Values from experiment

compound, source, value [J/mol]
"Cu (Fm-3m): Enthalpy of solution of dilute interstitial H in solid copper, per mole of H atoms relative to half an H2 gas molecule, from the Arrhenius slope of the Sieverts solubility at 350 to 450 C (positive = endothermic; uncertainty 1300 J/mol)", lab-measured, 43000
"NbNiTe2 (P21/c, monoclinic to orthorhombic transition, 373 K): latent heat, P1121/a to Pmna", lab-measured, 27.4
"Ta2C (P-3m1): Arrhenius activation energy of carbon diffusion in Ta2C, 1623-1773 K (positive = barrier). It is the overall barrier for carbon transport, not a carbon-vacancy formation energy", lab-measured, 261000
"CaO (Fm-3m): Sr-rich mixing enthalpy parameter B in H_mix = x(1-x)[A x + B(1-x)] for CaxSr1-xO, equal to the enthalpy of dissolving a mole of CaO in SrO at high dilution (positive is endothermic), from a fit to the measured miscibility gap", lab-measured, 24915
"NiS (P63/mmc, powder, 340 K): Enthalpy change when metastable metallic NiAs-type NiS (P63/mmc) transforms to millerite (R3m) at 340 K, H(millerite) minus H(NiAs-type), per mole of NiS; negative means millerite lies lower", lab-measured, -5800
"BaTiO3 (Pm-3m, 403 K): Latent heat of the transition between cubic (Pm-3m) and tetragonal (P4mm) BaTiO3 at 403 K, high end of the compiled experimental range 196-209 J/mol; positive means the cubic phase has the higher enthalpy", lab-measured, 209
"BaTiO3 (Amm2, 252 K): Enthalpy absorbed on heating through the orthorhombic (Amm2) to tetragonal transition of BaTiO3 with 5% of the Ba replaced by Pb; lower than the 163 J/mol of Pb-free BaTiO3 in the same study", lab-measured, 130
"CdS (P63mc, powder): Enthalpy of the zinc-blende to wurtzite transition (wurtzite minus zinc blende) with all Cd replaced by Zn, x = 1 in Cd1-xZnxS, +/- 100 J/mol; up from 550 J/mol in pure CdS", lab-measured, 1700